Computed values

[rev-vdW-DF2] rhombohedral ordered BiSbS₀.₅Te₂.₅ (space group R3m): E_form = -0.2 eV/atom
[r2SCAN+rVV10] monoclinic PdF₂ (space group P2₁/c): E_form = -1.4 eV/atom [experiment: PdF2 (P42/mnm): formation enthalpy = -495 kJ/mol (at 298 K, by solution calorimetry)]
[r2SCAN meta-GGA] Fe2Mn0.25V0.75Al (space group Fm-3m), random alloy (remark: HSE06's gap comes out narrower than the semilocal one, so one of them is wrong): E_form = -0.2 eV/atom
[DFT (PBEsol)] rhombohedral La₂Te₃ (space group R3̄c): E_form = -1.4 eV/atom [experiment: La2Te3 (I-43d): formation enthalpy = -724 kJ/mol (298 K)]
[r2SCAN meta-GGA] orthorhombic AgCuAu₂Sn₂ (space group Immm): E_form = 0.0 eV/atom
[vdW-DF3-opt2] orthorhombic W₂IrAg (space group Pmmm): E_form = 0.2 eV/atom
[DFT-LDA] rhombohedral Y₂In₂AlN₅ (space group R3̄m) (remark: doubtful: it includes the strain energy of another functional's geometry): E_form = -1.1 eV/atom
[HSE06 hybrid DFT] Ge5SnS5Te (space group P3m1) (remark: doubtful: it includes the strain energy of another functional's geometry): E_form = -0.1 eV/atom
[r2SCAN+rVV10] Cu3GeTe4 (space group Pmn21): E_form = -0.1 eV/atom
[MS2] cubic MgPtCuSn (space group F4̄3m) (remark: doubtful: it includes the strain energy of another functional's geometry): E_form = -0.4 eV/atom
[r2SCAN meta-GGA] orthorhombic LaGd₃V₄O₁₆ (space group C222): E_form = -3.3 eV/atom
[r2SCAN meta-GGA] hexagonal Nb₂PdGa₃ (space group P6₃/mmc): E_form = -0.5 eV/atom
[r2SCAN meta-GGA] monoclinic BiCdO₂Cl (space group P2₁/m): E_form = -1.4 eV/atom
[rev-vdW-DF2] monoclinic KSi₂P₃ (space group C2/c): E_form = -0.4 eV/atom
[r2SCAN meta-GGA] Mo7Cu (space group P4/mmm): E_form = 0.2 eV/atom
[r2SCAN+rVV10] monoclinic ordered Mg₂Ta₀.₅Nb₀.₅N₃ (space group C2): E_form = -1.3 eV/atom
[r2SCAN meta-GGA] tetragonal Ac₈Ru₄O₁₉ (space group P4̄): E_form = -2.8 eV/atom
[r2SCAN meta-GGA] orthorhombic LiY₆In₅ (space group Cmmm): E_form = -0.6 eV/atom
[WC] monoclinic AlGaSSe₂ (space group Cc) (remark: doubtful: it includes the strain energy of another functional's geometry): E_form = -0.8 eV/atom
[r2SCAN meta-GGA] monoclinic Li₂CeYSe₄ (space group P2/m): E_form = -1.9 eV/atom
[MS2] rock-salt NbC (space group Fm-3m): E_form = -0.6 eV/atom [experiment: formation enthalpy = -141 kJ/mol]
[r2SCAN meta-GGA] monoclinic ordered In₀.₅Ga₁.₅O₃ (space group Cm): E_form = -1.9 eV/atom
[r2SCAN meta-GGA] rhombohedral ZrSi₂N₄ (space group R3̄m): E_form = -1.2 eV/atom
[r2SCAN+U] rhombohedral CaMnTi₈(PO₄)₁₂ (space group R3̄): E_form = -2.9 eV/atom